Calculated properties

MoV3 (space group Fm-3m) / DFT-LDA / volume 13.1 Å³ per atom
CaLaAg4 (space group Imm2) / DFT (r2SCAN) / volume 23.8 Å³ per atom
Hf5MnRh4 (space group P4/mmm) / DFT (PBEsol) / volume 16.5 Å³ per atom
MgS2 (space group R-3m) / PET-OMAD-S (machine-learned potential) / volume 20.2 Å³ per atom
ScGaTeO6 (space group P-31c) / DFT (r2SCAN) / volume 11.2 Å³ per atom
AlGa6Zn8 (space group R-3) / DFT (r2SCAN) / volume 16.8 Å³ per atom
AlDy4MgO12ScZr (space group P-1) / r2SCAN+rVV10 / volume 11.5 Å³ per atom
lanthanum sesquisulfide (La2S3) (space group Pnma) / r2SCAN+rVV10 / volume 24.9 Å³ per atom [experimental value: volume 25.78 Å³/atom (diffraction)]